composition, source, unit-cell volume [Å³]
"ZnSe (F-43m, 8 atoms per cell, 300 K)", experimental, 182.1
"BaFe12O19 (magnetoplumbite (M-type), P63/mmc, 64 atoms per cell, 298 K)", experimental, 692.8
"NbS2 (P63/mmc, 6 atoms per cell, powder X-ray diffraction)", experimental, 114.3
"NiCO3 (calcite type, R-3c, hexagonal axes, 30 atoms per cell, 299 K, X-ray diffraction)", experimental, 269.5
"NaC3O5N9H10 (Pc, 56 atoms per cell, 153 K, diffraction)", experimental, 538.6
"H15C6SN2Cl (P-1, 50 atoms per cell, 292 K, diffraction)", experimental, 486.3
"Rb2Sb4O11 (C2/m, Z = 4, 120 K, diffraction)", experimental, 1060
"RuI3 (P63/mcm, Z = 2, powder)", experimental, 263.1
"Ca2Al2SiO7 (gehlenite, P-421m, 24 atoms per cell, powder X-ray diffraction)", experimental, 299.2
"Mo4H8N2O13 (P-1, Z = 2, 295 K, diffraction)", experimental, 592.7
"LiAlO2 (γ-NaAlO2 type, P41212, 16 atoms per cell)", experimental, 169.4
"ZrH6C4N2Cl4 (P21/c, 68 atoms per cell, diffraction)", experimental, 1119